DFT results

r²SCAN predicts that monoclinic Cr<sub>2</sub>Ni<sub>5</sub>Rh<sub>5</sub> [No. 12] has an intraband plasma frequency of 4.37 eV, a √⟨v_F²⟩ of 3.03 ×10⁵ m/s, a bulk resistivity × electron mean free path of 8.89 ×10⁻¹⁶ Ω m², a lowest plasma frequency ω<sub>p</sub> of 3.87 eV, a Drude plasma energy (maximum over directions) of 4.88 eV and a resistivity scaling figure of merit ρλ for the best axis of 7.14 ×10⁻¹⁶ Ω m². r²SCAN gives tetragonal AgCa<sub>6</sub>Ga [No. 139] an Ag 4d PDOS per atom integrated over occupied states of 9.9, a DOS-weighted average of E − E<sub>F</sub> over occupied Ag 4d states of -4.85 eV, a Ga 4s PDOS per atom integrated over occupied states of 1.7, a DOS-weighted average of E − E<sub>F</sub> over occupied Ga 4s states of -5.74 eV, a Ga 4p PDOS per atom integrated over occupied states of 3.5 and a DOS-weighted average of E − E<sub>F</sub> over occupied Ga 4p states of -1.18 eV. SOGGA predicts that Sc2FeRuCo4C2 [I4/mmm] has a density of states within about 0.2 eV of the Fermi energy of 0.492 states/eV per atom, a spin polarization near the Fermi level of -49.83 % and a maximum atom-resolved spin moment of 0.658 μ_B. r²SCAN gives orthorhombic C<sub>4</sub>NbV<sub>3</sub> [No. 25] a density of states within about 0.2 eV of the Fermi energy of 0.615 states/eV per atom. GGA-PBEsol predicts that V<sub>Gd</sub> (q = 0) in cubic Cu<sub>3</sub>Gd<sub>3</sub>Sb<sub>4</sub> [No. 220] (40-atom cell) has an avg. 1NN radial relaxation around the defect (+ outward, − inward) of -0.036 angstrom and a largest displacement of a host atom of 0.094 angstrom. r2SCAN+U gives trigonal F<sub>6</sub>MnSn [No. 149] an electric field gradient (EFG) V<sub>zz</sub> at manganese nuclei of -1.39 ×10²¹ V/m², an asymmetry parameter η of the Mn EFG tensor of 0.00, a Mn NQCC (absolute value) of 11.1 MHz, a maximum manganese nuclear quadrupole resonance (NQR) frequency of 3.32 MHz, an electric field gradient (EFG) V<sub>zz</sub> at tin nuclei of -2.24 ×10²¹ V/m² and an asymmetry parameter η of the Sn EFG tensor of 0.00. r2SCAN+rVV10 with HSE06 band edges gives Pr<sub>Ca</sub> in monoclinic Ca<sub>2</sub>S<sub>5</sub>Sb<sub>2</sub> [No. 14] (site 4e at 0.33 0.23 0.17, in the growth that favours it most) (remark: further charges may be stable) a ΔH<sub>f</sub> (E<sub>F</sub> = E<sub>VBM</sub> + E<sub>g</sub>/2) of 0.26 eV. r²SCAN predicts that tetragonal AlNb<sub>2</sub>Pd<sub>9</sub> [No. 123] has a partial DOS of Nb 4d states at E<sub>F</sub> per eV and Nb atom of 2.19, a partial DOS of Pd 4d states at E<sub>F</sub> per eV and Pd atom of 0.27 and a partial DOS of Al 3p states at E<sub>F</sub> per eV and Al atom of 0.67. r2SCAN with spin–orbit coupling gives electrons in the conduction band of trigonal MoSe<sub>2</sub>Te<sub>4</sub>W<sub>2</sub> [No. 156] (remark: The undoped crystal's own electrons and holes change the coefficient by 10 μV/K or more up to 10¹⁸ per cm³ at 300 K, up to 10¹⁹ at 600 K and up to 10²⁰ at 900 K, and the second set's often at heavier doping and lower temperature too. Those values hang on the gap, and on giving electrons and holes the same relaxation time. r2SCAN usually makes a gap too narrow. HSE06 gives these bands a gap of 0.38 eV) a thermoelectric power at 300 K and a carrier density of 1e+18 cm⁻³ of -382 uV/K, a thermoelectric power at 300 K and a carrier density of 1e+19 cm⁻³ of -264 uV/K, a thermoelectric power at 300 K and a carrier density of 1e+20 cm⁻³ of -80 uV/K and a thermoelectric power at 300 K and a carrier density of 1e+21 cm⁻³ of -30 uV/K. r2SCAN+rVV10 predicts that amorphous 12.2Y<sub>2</sub>O<sub>3</sub>–22Al<sub>2</sub>O<sub>3</sub>–65.8SiO<sub>2</sub> (mol%) (remark: a learned potential made the glass; this method failed its lab check; its conductivities tend to be low) has a thermal conductivity (Allen-Feldman, 100 K) of 0.427 W/mK, a thermal conductivity (Allen-Feldman, 150 K) of 0.601 W/mK, a thermal conductivity (Allen-Feldman, 200 K) of 0.723 W/mK, a thermal conductivity (Allen-Feldman, 250 K) of 0.810 W/mK, a thermal conductivity (Allen-Feldman, 400 K) of 0.962 W/mK and a thermal conductivity (Allen-Feldman, 500 K) of 1.02 W/mK. r2SCAN+rVV10 gives monoclinic Cl<sub>2</sub>OY<sub>2</sub> [No. 12] a mean Bader atomic volume of yttrium of 20.1 Å3, a mean Bader atomic volume of oxygen of 13.8 Å3 and a mean Bader atomic volume of chlorine of 30.9 Å3. r²SCAN gives Ni2RhSb6 [P-31m] a mean Bader charge on nickel atoms of -0.37 e, a mean Bader charge on rhodium atoms of -0.57 e and a mean Bader charge on antimony atoms of 0.22 e. r²SCAN predicts that rhombohedral HfO<sub>12</sub>Tl<sub>2</sub>W<sub>3</sub> [No. 166] has an energy above the convex hull of 22 meV atom⁻¹, a cohesion energy of 6.16 eV/atom, a density of 7.85 g/cc and a ΔE<sub>f</sub> with SOC of -2.319 eV/atom. r2SCAN+U predicts that orthorhombic Cu<sub>2</sub>GaHoO<sub>7</sub>Sr<sub>2</sub> [No. 46] has a volume of 12.9 Å3/atom. r2SCAN+rVV10 gives monoclinic I<sub>3</sub>Y<sub>2</sub> [No. 12] an elastic stiffness C46 of -1.1 GPa. GGA-PBEsol predicts that cubic mercury peroxide (HgO<sub>2</sub>) [No. 205] (remark: without LO-TO splitting) has a highest phonon wavenumber at q = 0 (without LO–TO splitting) of 790 cm-1. r2SCAN+U gives monoclinic Co<sub>5</sub>O<sub>15</sub>Sr<sub>6</sub> [No. 5] a volume of 12.6 Å3/atom. Experiment gives Co5O15Sr6 (R32) a volume of 12.74 Å³/atom (diffraction). SevenNet-0 (machine-learned potential) predicts that Ag3PS4 [I-42m] has a bulk modulus K of 49 GPa. PBEsol+DMFT gives trigonal Cl<sub>6</sub>CsNiRh [No. 162] (+4.5% shear strain between [11-20] and [1-100]) a maximum long-time d-shell magnetic moment in the paramagnetic phase of 1.821 μ_B and a largest instantaneous d-shell magnetic moment of 1.867 μ_B. HSE gives cubic Fr<sub>2</sub>I<sub>6</sub>LaTl [No. 225] a calculated band gap of 3.64 eV. HSE06 with spin–orbit coupling predicts that electrons in ZnSnO3 [R-3c] has a thermoelectric power at 900 K and a carrier density of 1e+18 cm⁻³ of -449 uV/K, a thermoelectric power at 900 K and a carrier density of 1e+19 cm⁻³ of -255 uV/K and a thermoelectric power at 900 K and a carrier density of 1e+20 cm⁻³ of -96 uV/K. r²SCAN predicts that rhombohedral Ni<sub>3</sub>SSe<sub>3</sub>V [No. 160] has a shortest V–S bond length of 2.20 angstrom, a shortest Ni–S bond length of 2.22 angstrom and a shortest V–Se bond length of 2.34 angstrom. EAM (force field) predicts that monoclinic Fe<sub>2</sub>PdPt<sub>6</sub> [No. 12] (remark: without LO-TO splitting) has a highest phonon wavenumber at q = 0 (without LO–TO splitting) of 204 cm-1. r²SCAN gives monoclinic AuInPd<sub>4</sub> [No. 12] a volume of 16.0 Å3/atom. HSE06+D3(BJ) predicts that MgZnPb2Br8 [C2/m] (-1.5% uniaxial strain along [010]) has a lowest zone-centre optic mode frequency (negative when imaginary) of 29.28 cm-1. r2SCAN+rVV10 predicts that C4H5N5O2 [P21/c] has an electron effective mass m<sub>n</sub>* (density of states) of 6.9 m₀, a N<sub>c</sub> at 300 K of 4.5e+20 cm^-3, a splitting between the lowest and second-lowest conduction bands of 0.00 eV, a m<sub>h</sub>* of 23 m₀, a hole density-of-states effective mass of 11 m₀ and a N<sub>v</sub> at 300 K of 9.3e+20 cm^-3. r²SCAN gives monoclinic zinc pyroarsenate (Zn<sub>2</sub>As<sub>2</sub>O<sub>7</sub>) [No. 15] an O 2p PDOS per atom integrated over occupied states of 5.1 and an occupied O 2p band center relative to the valence band maximum of -2.91 eV. r²SCAN predicts that orthorhombic AlNaSTe [No. 24] has a volume of 27.3 Å3/atom. HSE gives Y<sub>i</sub> in monoclinic GeTe<sub>4</sub>Y<sub>4</sub> [No. 12] (remark: further charges may be stable) a (3+/2+) charge transition level above the VBM of 0.10 eV, a (3+/2+) charge transition level below the CBM of 0.07 eV, a (2+/+) charge transition level above the VBM of 0.14 eV, a (2+/+) charge transition level below the CBM of 0.03 eV, a (+/0) charge transition level above the VBM of 0.17 eV and a (+/0) charge transition level below the CBM of 0.00 eV. r2SCAN+rVV10 shifted to the HSE06 gap predicts that orthorhombic RbSeH·H<sub>2</sub>O [No. 36] has a RI (long-wavelength limit) of 1.72, an optical dielectric constant of 2.96, a real refractive index (589 nm) of 1.76, a long-wavelength Δn of 0.026, a Δn(589 nm) of 0.030 and an Abbe's number of 26. r²SCAN predicts that MgZn2Ga7 [Cmmm] has an E<sub>form</sub> of 0.08 eV/atom. r²SCAN predicts that orthorhombic GeLa<sub>2</sub>Pt<sub>7</sub>Rh [No. 38] has a spectral reflectance R(λ) at 450 nm of 54 %, a spectral reflectance R(λ) at 550 nm of 59 %, a spectral reflectance R(λ) at 633 nm of 63 % and a spectral reflectance R(λ) at 650 nm of 63 %.